Within HSE06, Rb2SeS2 (Cmc21) is found to have a theoretical direct gap E_g^dir of 2.08 eV and a bandgap calculated with spin–orbit coupling (SOC) of 2.06 eV. Within r2SCAN, K2Cr2O7 (C2/c) is found to have a theoretical direct gap E_g^dir of 3.03 eV. Within HSE06, K2ZnBr4 (P21/m) is found to have a theoretical direct gap E_g^dir of 4.95 eV. Measurements on Ag2Se (P212121) find a band gap of 0.07 eV (approximate) and a band gap of 0.2 eV (polycrystal). Within HSE06, Ag2Se (P4/nmm) is found to have a theoretical direct gap E_g^dir of 2.10 eV and a bandgap calculated with spin–orbit coupling (SOC) of 0.86 eV. Within GW (G₀W₀@r²SCAN), VP2O7 (P2_1, monoclinic) is found to have a theoretical direct gap E_g^dir of 2.04 eV, a bandgap calculated with spin–orbit coupling (SOC) of 2.04 eV, a separation of the spin-resolved valence band edges E_v↑ and E_v↓ of 1.99 eV, a magnitude of the conduction-band-edge exchange splitting of 0.72 eV, a quasiparticle residue at the top of the valence band of 0.67 and a Z(CBM) of 0.67. Within HSE06, RbYSeS (P63mc) is found to have a theoretical direct gap E_g^dir of 3.70 eV, a bandgap calculated with spin–orbit coupling (SOC) of 2.84 eV and a theoretical E_g^dir (with SOC) of 3.64 eV. ReHgNaO4 (Cmcm, orthorhombic) was studied in HSE06, where its theoretical direct gap E_g^dir equals 3.52 eV, its bandgap calculated with spin–orbit coupling (SOC) equals 3.35 eV and its theoretical E_g^dir (with SOC) equals 3.52 eV. NpEu6O12 (R-3, rhombohedral) was studied in HSE06, where its theoretical direct gap E_g^dir equals 3.27 eV. Within HSE06, Er2K2B2TeO10 (P2_1/c, monoclinic) (remark: 4f levels left out) is found to have a theoretical direct gap E_g^dir of 5.10 eV. CuGa2Se4O12 (P2_1/c, monoclinic) was studied in HSE06, where its theoretical direct gap E_g^dir equals 4.00 eV. Ba4DyO10B3 (Cm, monoclinic) was studied in HSE06 (remark: 4f levels left out), where its theoretical direct gap E_g^dir equals 5.58 eV. Within HSE06+D3, PbS2 (P-3m1) is found to have a theoretical direct gap E_g^dir of 1.01 eV, a bandgap calculated with spin–orbit coupling (SOC) of 0.87 eV, a density of 6.58 g/cm3 and an energy above the convex hull of competing phases of 392 meV/atom. Within HSE06, β-Co2As2O7 (C2/m) is found to have a theoretical direct gap E_g^dir of 3.85 eV. Within r2SCAN, sodium hexafluorobismuthate (R-3, rhombohedral) is found to have a theoretical direct gap E_g^dir of 3.94 eV and a bandgap calculated with spin–orbit coupling (SOC) of 3.94 eV.